Sc$_4$C$_2$PS (P$\bar{6}$m2) | r2SCAN | volume: 15.5 Å³ per atom
TiLi$_3$NaS$_4$ (P$\bar{4}$3m) | r2SCAN | volume: 22.8 Å³ per atom
Cs3NbPoS3 (R3m) | r2SCAN+rVV10 | volume: 39.6 Å³ per atom
Au$_3$Pd$_2$Ca$_8$ (Cmmm) | r2SCAN | volume: 27.7 Å³ per atom
NiBiO$_3$ (R3) | r2SCAN+U | volume: 12.3 Å³ per atom
PtCoTi$_3$ (P2$_1$/m) | r2SCAN | volume: 15.0 Å³ per atom
Cs$_2$NH$_5$ (Cm) | r2SCAN | volume: 20.8 Å³ per atom
PbSrBa$_2$S$_4$ (Imma) | r2SCAN+rVV10 | volume: 29.6 Å³ per atom
In$_4$NSb$_3$ (Amm2) | HSE12+SOC | volume: 29.0 Å³ per atom
CuNiSb$_2$ (P$\bar{3}$m1) | LDA | volume: 17.6 Å³ per atom [measured: volume 18.26 Å³/atom (diffraction)]
Bi (Pnma) | LDA (remark: doubtful) | volume: 32.6 Å³ per atom [measured: Bi (R-3m): volume 35.07 Å³/atom (78 K, diffraction)]
MnTl$_2$CsBr$_6$ (P2$_1$/c) | r2SCAN+U+rVV10 | volume: 34.4 Å³ per atom
cubic antiperovskite Sr$_3$SiO | r2SCAN | volume: 25.5 Å³ per atom [measured: Sr3SiO (Pnma): volume 25.54 Å³/atom (diffraction)]
GaAlSTe2 (Cc) | r2SCAN | volume: 29.4 Å³ per atom
InNi$_4$Sc (F$\bar{4}$3m) | HISS | volume: 13.2 Å³ per atom
PdNbS$_3$ (Pm) | r2SCAN+rVV10 | volume: 19.1 Å³ per atom